Simulation summary

Te2SeO7 (space group Pmn21, orthorhombic) / HSE06+D3 / calculated electronic band gap 4.60 eV
iron trialuminide (space group P42/mnm, tetragonal) / r²SCAN / root-mean-square displacement of iron along the c axis at 298 K 0.061 angstrom / root-mean-square displacement of iron perpendicular to the c axis at 298 K 0.055 angstrom / root-mean-square displacement of aluminum along the c axis at 298 K 0.088 angstrom / root-mean-square displacement of aluminum perpendicular to the c axis at 298 K 0.079 angstrom
Y5In2Te2 (space group Cmce, orthorhombic) / r2SCAN+rVV10 / DOS at EF with SOC 0.42 per eV per atom
iron monosulfide (space group R-3m, rhombohedral) / r2SCAN+rVV10 (remark: the magnetic order is undecided) / magnetic moment per atom 0.00 Bohr magnetons per atom
La2MgZnS5 (space group Cmc21, orthorhombic), (010) facet, S-terminated, with S beneath, from the bulk band edges / HSE / surface electron affinity 4.54 eV
alpha-quartz SiO2 (space group P3221), Hf on Si's site next to interstitial Cu / HSE (remark: the host may rearrange around Hf_Si–Cu_i(-1)) / metastable (0/−1) CTL above the VBM 4.96 eV / metastable (0/−1) CTL below the CBM 2.82 eV
ZnIn2Te2S2 (space group P1) / r2SCAN+rVV10 and r2SCAN (remark: signs depend on the cell's orientation) / piezoelectric charge constant (d31) -2.3 pC/N / piezoelectric charge constant (d32) 1.6 pC/N / piezoelectric charge constant (d33) 0.5 pC/N / piezoelectric charge constant (d34) -1.0 pC/N / piezoelectric charge constant (d35) 3.0 pC/N / piezoelectric charge constant (d36) 7.8 pC/N
CoAl(110) on a rhenium diboride-type ReB2(10−10) substrate / r2SCAN+rVV10 / separation work 4.34 J m-2 / work of adhesion (capped at twice the metal surface energy) 4.34 J m-2 / contact angle θ 51 deg / interface distance d_int 1.85 angstrom
Cu2ZnSnSe3S (space group P1), Sb on Sn's site / r2SCAN with HSE06 band edges / number of singly occupied orbitals in the +1 charge state 0.00 / number of singly occupied orbitals in the 0 charge state 1
AgIn5Te8 (space group P-42m, tetragonal) / r²SCAN / lowest Γ-point phonon frequency excluding acoustic modes (imaginary reported as negative) 30.54 cm^-1 / average κL at 300 K 1.993 W/m·K / 300 K lattice thermal conductivity (LTC) transverse to the c axis 2.332 W/m·K / phonon thermal conductivity along the c-axis at 300 K 1.313 W/m·K / isotopically pure lattice thermal conductivity κ_pure at 300 K, averaged over x, y and z 2.006 W/m·K [lab value: thermal conductivity 1.08 W/(m K) (polycrystal, 295 K, laser flash)]
Ca5BiP2 (space group I4/mcm, tetragonal) / r2SCAN+rVV10 / B/G 1.29 / P-wave velocity VP 4.98 km s⁻¹ / vt 3.07 km s⁻¹ / Debye-averaged speed of sound 3.39 km s⁻¹ / characteristic Debye temperature Θ 336 K / κph,min 0.69 W/m·K
Zr2C (space group P-3m1) / r²SCAN / C_abs/V of a small sphere in water (400–700 nm) 15 μm²/μm³ / C_abs/V of a small sphere in water (700–1350 nm) 6.6 μm²/μm³
Ca2AuN (space group Cmcm, orthorhombic), electron transport / HSE06+SOC / 300 K Seebeck coefficient when doped to 1e+21 carriers per cubic centimeter -23 μV/K
Ca2RuF8 (space group C2/m, monoclinic) / r²SCAN / elastic modulus c46 13.7 GPa
Ti6N5 (space group C2/m) / r²SCAN / closest Ti–N contact distance 2.01 angstrom
MgPtF6 (space group R-3, rhombohedral) / r²SCAN / electron effective mass for density of states calculations 11 mₑ / 300 K effective density of conduction-band states NC 9.4e+20 per cm³ / gap to the next-higher conduction band 0.12 eV / effective hole mass 5.3 mₑ / hole density-of-states effective mass 12 mₑ / effective valence band density of states (300 K) 9.8e+20 per cm³